Calculated properties

DFT (r2SCAN) gives Ni3 S1 Se3 V1 (#160) a plasma frequency ω_p of 1.38 eV, an RMS Fermi velocity of 2.11 ×10⁵ m/s, a product of resistivity and mean free path of 60.4 ×10⁻¹⁶ Ω m², a smallest intraband plasma frequency of 1.33 eV, a highest plasma frequency ω_p in any direction of 1.40 eV and a best-axis ρλ of 59.1 ×10⁻¹⁶ Ω m². PBEsol+DMFT predicts that Al1 Mn3 Sn2 (#65) (remark: not the ground state) has a largest persistent d-electron local moment in the paramagnet of 3.315 μ_B and a max. instantaneous d moment of 3.499 μ_B. DFT (r2SCAN) gives Ba2 Ge7 Mg12 (#147) a bulk modulus B_0 of 51 GPa. DFT (r2SCAN) predicts that V8Rh (I4/mmm) has an atomic volume of 13.2 Å^3/atom. DFT (r2SCAN) gives Pd3 Sn4 Y2 Zn1 (#115) a reflectivity (450 nm) of 48 %, a reflectivity (550 nm) of 51 %, a reflectivity (633 nm) of 52 % and a reflectivity (650 nm) of 52 %. hybrid DFT (HSE06) predicts that In1 N4 Sc2 Y1 (#119) (under biaxial strain of -0.8% in the (001) plane) has a calculated VBM–CBM gap of 1.77 eV. DFT (r2SCAN) gives ordered BaMg0.5Zn3.5 (#115) a principal component of the electric field gradient at the barium site of -1.07 ×10²¹ V/m², an EFG asymmetry (Ba) of 0.09, an abs(C_Q) for Ba of 6.11 MHz, a highest Ba NQR frequency of 3.06 MHz, a principal component of the electric field gradient at the magnesium site of -0.47 ×10²¹ V/m² and an EFG asymmetry (Mg) of 0.00. DFT (r2SCAN) predicts that LaYO3 (P-6m2) has a frequency of the lowest Γ-point optical mode (negative values denote imaginary frequencies) of 94.63 cm^-1, an orientation-averaged phonon thermal conductivity at 300 K of 12.13 W/(m K), a κ_lat ⊥ c at 300 K of 9.895 W/(m K), a c-axis κ_lat at 300 K of 16.60 W/(m K) and a direction-averaged lattice contribution to the thermal conductivity at 300 K with every element isotopically pure of 12.14 W/(m K). hybrid DFT (HSE06) predicts that GaN (gallium nitride) has a heat of formation of -0.56 eV per atom. In the lab, it shows a formation enthalpy of -160 kJ/mol. r²SCAN+U+rVV10 gives Ca1 Cl6 K1 Ti1 (#15) a ⟨μ_spin(Ti)⟩ including induced moments of 1 μ_B. hybrid DFT (HSE06) predicts that β-mercury sulfide (#216) (uniaxially strained by -3.6% along [111], zero transverse strain) has a calculated E_g^dir of 0.437 eV, a total energy per atom referenced to zero strain of 10.63 meV per atom and a σ (uniaxial, tension positive) of -3.525 GPa. When HgS (F-43m) is measured, the optical gap is 0.54 eV (film, absorption edge from transmission and reflection). PET-OMAD-S (machine-learned potential) gives Ir1 Pt1 Si1 (#216) a bulk modulus B_0 of 243 GPa.